{"formula": "CrTl3Br6", "sg": "P21/c, #14", "xc": "r2SCAN+U+rVV10", "Cr-site V_zz [×10²¹ V/m²]": -0.22, "η_Q(Cr)": 0.44, "modulus of the chromium nuclear quadrupole coupling e²Qq/h [MHz]": 0.805, "highest-frequency Cr NQR line [MHz]": 0.415}
{"formula": "chalcopyrite SnMgP2", "xc": "HLE16", "calculated direct gap E_g,dir [eV]": 1.746}
{"formula": "GaLi5S4", "sg": "P21/m, #11", "xc": "DFT-r2SCAN", "single-axis rms displacement u_rms (Li, 0 K) [angstrom]": 0.100, "single-axis rms displacement u_rms (Ga, 0 K) [angstrom]": 0.045, "single-axis rms displacement u_rms (S, 0 K) [angstrom]": 0.056}
{"formula": "AuCu3-type Bi3La", "xc": "r2SCAN+rVV10", "formation enthalpy [eV atom⁻¹]": -0.6}
{"formula": "BiBa4P2", "sg": "I-42d, #122", "xc": "r2SCAN+rVV10", "remark": "elastically unstable", "theoretical density [g/cm³]": 5.41}
{"formula": "Sc2S3", "sg": "C2/m, #12", "case": "-2.25% axial strain in the [010] direction", "xc": "DFT-r2SCAN", "strain energy [meV atom⁻¹]": 4.191, "axial stress under uniaxial loading (tensile positive) [GPa]": -2.826}
{"formula": "ZrNi4Au", "sg": "F-43m", "case": "197Au Mössbauer spectrum", "xc": "DFT-r2SCAN", "nuclear quadrupole splitting of Au [mm/s]": 0.00}
{"formula": "MnGeSe4", "sg": "P2/m, #10", "case": "T = 300 K", "xc": "r2SCAN+rVV10", "median speed of heat-carrying phonons along the lowest-κ direction [km s⁻¹]": 1.2, "τ_median of heat carriers along the axis of smallest κ [ps]": 52}
{"formula": "BC8 Si", "xc": "HSE12s", "calculated band gap [eV]": 0.0, "observed": "band gap 0.03 eV (far-infrared transmission)"}
{"formula": "SnCdAg2Te4", "sg": "I-4, #82", "xc": "DFT-HSE06", "formation enthalpy [eV atom⁻¹]": -0.3}
{"formula": "ScCoGa", "sg": "C2/m", "xc": "DFT-r2SCAN", "formation enthalpy [eV atom⁻¹]": -0.5}
{"formula": "LuNb3O6", "sg": "P-62m", "xc": "DFT-r2SCAN", "mean atomic volume [Å³/atom]": 13}